Simulation summary

MACE-MPA-0 (machine-learned potential) gives BeAs2 (space group C2/c) (+1.6% biaxial strain in the (001) plane) an energy difference ΔE with respect to the unstrained lattice of 3.446 meV per atom and a mean in-plane stress σ$_∥$ (positive = tensile) of 1.738 GPa.
DFT-r2SCAN predicts that dinickel silicide (Ni$_2$Si) (space group Pmmn) has a nearest-neighbour Ni–Si distance of 2.25 Å.
DFT-r2SCAN gives the Hf-Ta-Fe-Ga compound Hf$_3$Ta$_3$FeGa$_2$ (space group P$\bar{6}$2m) an average Bader volume of Hf of 15.3 Å³, an average Bader volume of Ta of 18.8 Å³, an average Bader volume of Fe of 16.4 Å³ and an average Bader volume of Ga of 20.4 Å³.
r2SCAN+rVV10 predicts that KB3S5 (space group P1) has a net magnetization of 0.00 μB/atom.
DFT-r2SCAN predicts that Sc$_2$MgS (scandium magnesium sulfide) (space group R3m) has an average Bader volume of Sc of 15.9 Å³, an average Bader volume of Mg of 31.1 Å³ and an average Bader volume of S of 24.4 Å³.
DFT-r2SCAN gives a neutral $\mathrm{V_{Ga}}$ center (site 4 of 6) in InGa$_6$Sb$_7$ (indium gallium antimonide) (space group P1) (28-atom cell, from the pure elements) a ΔE$_f$ of 2.43 eV.
r2SCAN+U predicts that Ba6Cu11F34 (space group P-1) has a net magnetization of 0.00 μB/atom.
r2SCAN+rVV10 predicts that AlMgSbTe (space group R3m) (temperature: 300) has a c-axis phonon thermal conductivity κ$_{ph}$ at T = 300 K (Boltzmann transport equation, r²SCAN meta-GGA) of 12.71 W/m·K.
DFT-r2SCAN predicts that the W-Ir-Pt compound W$_2$IrPt (space group Pmm2) has a spectral reflectance R(λ) at 450 nm of 53 %, a spectral reflectance R(λ) at 550 nm of 52 %, a spectral reflectance R(λ) at 633 nm of 50 % and a spectral reflectance R(λ) at 650 nm of 50 %.
DFT-r2SCAN gives TmBa$_2$O$_3$F (space group P4/nmm) a nearest-neighbour Tm–O distance of 2.13 Å, a nearest-neighbour Tm–F distance of 2.49 Å and a nearest-neighbour Ba–O distance of 2.53 Å.
AM05 gives the Li-Pt-In compound Li$_2$PtIn (space group F$\bar{4}$3m) a calculated band gap of 0.00 eV.
r2SCAN+rVV10 shifted to the HSE06 gap predicts that K$_2$AmCl$_6$ (potassium americium chloride) (space group P2$_1$/c) has an index of refraction along b at a wavelength of 589 nm of 1.81, a principal refractive index at 589 nm (axis close to the bc-plane normal) of 1.81 and a 589 nm refractive index for polarization 4° off the c-axis of 2.21.
DFT-r2SCAN gives Y$_2$ZnSnGe (yttrium zinc tin germanide) (space group Pmmn) an imaginary dielectric function ε$_2$ (interband only) at 0.5 eV of 32, an imaginary dielectric function ε$_2$ (interband only) at 0.75 eV of 20, an imaginary dielectric function ε$_2$ (interband only) at 1 eV of 21, an imaginary dielectric function ε$_2$ (interband only) at 1.25 eV of 23, an imaginary dielectric function ε$_2$ (interband only) at 1.5 eV of 23 and an imaginary dielectric function ε$_2$ (interband only) at 2 eV of 19.
DFT-HSE06 predicts that $\mathrm{H_{i}}$-$\mathrm{F_{i}}$ in wurtzite gallium nitride (remark: F_i–H_i can rearrange into a lower defect) has a total magnetic moment in charge state +1 of 1 μB and a total magnetic moment in charge state 0 of 0 μB.
r2SCAN+rVV10 with HSE06 band edges gives Fm-3m SrF2(110) on I4mm Pb2ZrTiO6(100) [perovskite (110)] a valence band offset ΔE$_v$ (positive if lower in Pb$_2$ZrTiO$_6$) of -4.38 eV.
DFT-r2SCAN predicts that the La-Co-Ga compound La$_3$Co$_2$Ga$_3$ (space group C2/m) has a compression modulus of 66 GPa.
DFT-r2SCAN gives EuOsSi$_2$ (europium osmium silicide) (space group P2$_1$/m) a compression modulus of 123 GPa.
DFT-PBEsol gives the Co-Pt-Ni compound CoPt$_2$Ni (space group P2/m) a calculated band gap of 0.00 eV.
DFT-HSE06 predicts that Na3H2F (space group I4/mmm) has a lowest zone-center optical phonon frequency (negative if imaginary) of 128.2 1/cm.
DFT-r2SCAN gives Sr2Zn3In4Ga (space group P-4m2) an unscreened Drude plasma energy of 5.17 eV, a lowest bare plasma energy over all polarisations of 4.00 eV, a lowest plasmon energy of 11.35 eV, a plasmonic quality factor −ε$_1$/ε$_2$ at 633 nm of 0.30, a percentage of solar radiation absorbed by an opaque slab of 37 % and a daylight transmission at 10 nm thickness of 22 %.
DFT-r2SCAN gives CaGaSi (space group P63/mmc) an intraband plasma frequency of 3.61 eV, an RMS Fermi velocity of 5.24 ×10⁵ m/s, an interconnect figure of merit ρλ of 20.6 ×10⁻¹⁶ Ω m², a minimum plasma energy ħω_p of 3.52 eV, a Drude plasma energy (maximum over directions) of 3.66 eV and a figure of merit ρλ along the optimal transport axis of 19.5 ×10⁻¹⁶ Ω m².
optB86b-vdW predicts that AlB2-type scandium diboride has a compression modulus of 195 GPa. Experimentally, it has a bulk modulus of 196 GPa (powder, high-pressure X-ray diffraction).
DFT-r2SCAN gives the Ca-Y-Cu compound Ca$_2$YCu$_3$ (space group P4/mmm) (on the lattice of Ca2YZn3) an ab-plane electron-phonon resistivity at 300 K of 23.86 uOhm cm, a c-axis resistivity due to electron-phonon scattering at 300 K of 41.67 uOhm cm, a λ$_e$-ph of 0.522 and an electronic mean free path at T = 300 K of 4.562 nm.
r2SCAN+SOC gives mobile electrons in Ag$_3$Ca$_2$AsO$_6$ (space group C2/m) a S (300 K, doping 1e+18 cm⁻³) of -412 μV K⁻¹, a S (300 K, doping 1e+19 cm⁻³) of -221 μV K⁻¹ and a S (300 K, doping 1e+20 cm⁻³) of -74 μV K⁻¹.